{"formula": "rock-salt magnesium sulfide", "sg": "Fm-3m", "xc": "DFT-PBEsol", "volume per atom [Å³ per atom]": 17.4, "lab value": "volume = 17.61 Å³/atom (diffraction)"}
{"formula": "tetragonal In2Ge3O2", "sg": "P-421m", "case": "temperature: 300", "xc": "Boltzmann equation in PET-MAD, on a structure that the potential relaxed and DFT didn't", "average κL at 300 K (MLIP, BTE) [W m-1 K-1]": 12.82, "lattice thermal conductivity along the most conductive direction at 300 K from the Boltzmann transport equation with a machine-learned potential [W m-1 K-1]": 13.66, "MLIP-BTE phonon thermal conductivity at 300 K, minimised over all directions [W m-1 K-1]": 11.13, "MLIP-based Boltzmann-transport lattice thermal conductivity anisotropy (highest/lowest direction) at 300 K": 1.23, "average isotopically pure lattice thermal conductivity at 300 K (BTE, machine-learning potential) [W m-1 K-1]": 13.06, "mean relative phonon linewidth at 300 K (BTE, machine-learning potential) [%]": 1.4}
{"formula": "cubic titanium difluoride (TiF2)", "sg": "Fm-3m", "xc": "DFT-PBEsol", "mass per unit volume [g/cm^3]": 4.311, "avg. NN distance rNN [Å]": 2.206, "cell length a [Å]": 5.096, "mean bond length between the F site and its 10 nearest neighbours [Å]": 2.411, "lab value": "a = 5.156 Å (fluorite); TiF2 (phase not stated): density = 3.7 g/cm³"}
{"formula": "Sc2SnC MAX phase", "xc": "DFT-PBEsol", "room-temperature resistivity [μΩ cm]": 26.0}
{"formula": "tetragonal TlFeF4", "sg": "P4/mmm", "xc": "DFT-r2SCAN", "me* [mₑ]": 46.26}
{"formula": "orthorhombic Cs3Pt2Ge2Br", "sg": "Pmmn", "xc": "r2SCAN+rVV10", "mass per unit volume [g/cm^3]": 5.94, "energy of cohesion [eV atom⁻¹]": 3.83, "density of states at the Fermi level [per eV per atom]": 0.12}
{"formula": "monoclinic La4N2Se3", "sg": "C2/c", "xc": "HSE06 under pressure (with r2SCAN's cells and pressures)", "HSE06 minimum direct gap deformation potential dE_g^dir/d ln V [eV]": 1.12}
{"formula": "monoclinic nitrosyl iodide (NOI)", "sg": "C2/m", "xc": "r2SCAN+D4", "total magnetic moment per atom [μ_B/atom]": 0.00}
{"formula": "tetragonal TlCuSe", "sg": "P4/nmm", "xc": "DFT-HSE06", "theoretical Eg^dir [eV]": 1.57, "mass per unit volume [g/cm^3]": 7.92, "formation energy with respect to competing phases [meV per atom]": 6}
{"formula": "BaTaO3F", "sg": "Cmc21", "xc": "at 0 K, r2SCAN", "maximum rij^S [pm/V]": 20.03, "maximum clamped electro-optic figure of merit n³r [pm/V]": 146.7, "max. n³r^S/ε (ε parallel to the field) [pm/V]": 5.92}
{"formula": "orthorhombic CsNb2O4", "sg": "Pmc21", "xc": "DFT-r2SCAN", "mass per unit volume [g/cm^3]": 5.60, "formation energy with respect to competing phases [meV per atom]": 22, "energy of cohesion [eV atom⁻¹]": 6.12, "density of states at the Fermi level [per eV per atom]": 0.36}
{"formula": "monoclinic Be3ZnO3Se", "sg": "Pm", "case": "+1.5% uniaxial strain along [100], other dimensions held", "xc": "HSE06@PBE", "theoretical band gap [eV]": 1.15}
{"formula": "rhombohedral NaNCO", "sg": "R3m", "xc": "DFT-PBEsol", "volume per atom [Å³ per atom]": 14.2, "lab value": "volume = 13.93 Å³/atom (diffraction)"}
{"formula": "orthorhombic LuAlF6", "sg": "Pca21", "xc": "DFT-r2SCAN", "volume per atom [Å³ per atom]": 14.1}
{"formula": "trigonal BNO4", "sg": "P3121", "xc": "DFT-HSE06", "theoretical band gap [eV]": 7.97}
{"formula": "tetragonal bismuth oxybromide", "sg": "P4/nmm", "xc": "r2SCAN+rVV10", "theoretical Eg^dir [eV]": 2.73, "lab value": "smallest direct gap = 3.0 eV (293 K, optical absorption)"}
{"formula": "α-B", "sg": "R-3m", "xc": "DFT-PBE", "total magnetic moment per atom [μ_B/atom]": 0.00}
{"formula": "hexagonal Ni3SnIn2", "sg": "P-6m2", "xc": "DFT-PBE", "remark": "doubtful: it includes the strain energy of another functional's geometry", "enthalpy of formation [eV atom⁻¹]": -0.15}
{"formula": "RbN3", "sg": "P4/mmm", "case": "at 12 GPa", "xc": "SCAN", "volume per atom [Å³ per atom]": 14.5}
{"formula": "cubic Li6Pt7Al16", "sg": "Fm-3m", "case": "wavelength: 633, thickness: 10", "xc": "DFT-PBEsol", "CIELAB a* − b*": -2}
{"formula": "α-Ti", "sg": "P63/mmc", "xc": "DFT-PBEsol", "phonon contribution to the basal-plane electrical resistivity at 300 K [μΩ cm]": 50.32, "c-axis resistivity due to electron-phonon scattering at 300 K [μΩ cm]": 48.82, "electron-phonon mass enhancement parameter λ": 0.602, "electron mean free path λ (300 K) [nm]": 2.616, "lab value": "resistivity = 46.9 μΩ cm (hcp (α), single crystal, in the basal plane, 300 K), resistivity = 48 μΩ cm (single crystal, along c, 273 K), electron–phonon coupling constant = 0.38 (hcp)"}
{"formula": "monoclinic Sr2Ti3O8", "sg": "C2/m", "xc": "DFT-HSE06", "theoretical band gap [eV]": 4.49}
{"formula": "As2O3", "sg": "P21212", "xc": "r2SCAN+D4", "volume per atom [Å³ per atom]": 19.1, "lab value": "As2O3 (P21/c): volume = 15.41 Å³/atom (diffraction)"}
{"formula": "cubic Li3GaAs2", "sg": "Pn-3m", "xc": "DFT-r2SCAN", "mass per unit volume [g/cm^3]": 3.73, "energy of cohesion [eV atom⁻¹]": 2.82, "density of states at the Fermi level [per eV per atom]": 0.20}
{"formula": "MgCdTe2", "sg": "P-4m2", "xc": "r2SCAN+rVV10", "enthalpy of formation [eV atom⁻¹]": -0.77}
{"formula": "orthorhombic Cd2PdF6", "sg": "Cmce", "case": "start: r²SCAN", "xc": "G0W0@r2SCAN", "lowest direct Eg^QP (G0W0 from r2SCAN) [eV]": 4.28, "lowest direct bandgap relative to the fundamental bandgap (one-shot GW from r2SCAN) [eV]": 0.00}
{"formula": "hexagonal Ta2WCN2", "sg": "P-6m2", "xc": "DFT-PBEsol", "density of states within about 0.2 eV of the Fermi energy [states/eV per atom]": 0.271, "VRH shear modulus G [GPa]": 216.8, "Hill Young's modulus EH [GPa]": 540.3, "C11 [GPa]": 614.3, "C12 [GPa]": 262.5, "C13 [GPa]": 168.4}
{"formula": "rhombohedral Cs3Cu3Sb2", "sg": "R-3m", "xc": "DFT-r2SCAN", "mass per unit volume [g/cm^3]": 4.93, "formation energy with respect to competing phases [meV per atom]": 87, "energy of cohesion [eV atom⁻¹]": 2.64}
{"formula": "rhombohedral GaBAs2", "sg": "R3m", "case": "+2.4% biaxial strain in the (0001) plane", "xc": "GLLB-SC", "theoretical band gap [eV]": 0.36}
{"formula": "monoclinic LaAgNb4O12", "sg": "P2", "xc": "DFT-r2SCAN", "formation energy with respect to competing phases [meV per atom]": 6}
{"formula": "orthorhombic Ta2Nb", "sg": "Cmme", "xc": "DFT-r2SCAN", "frequency of the lowest Γ-point optical mode [cm-1]": 42, "frequency of the highest optical mode at q = 0 neglecting LO–TO splitting [cm-1]": 162}
{"formula": "YTlGe", "sg": "Cmcm", "case": "(010) surface, 15.5 Å film", "xc": "DFT-PBE", "workfunction [eV]": 3.49}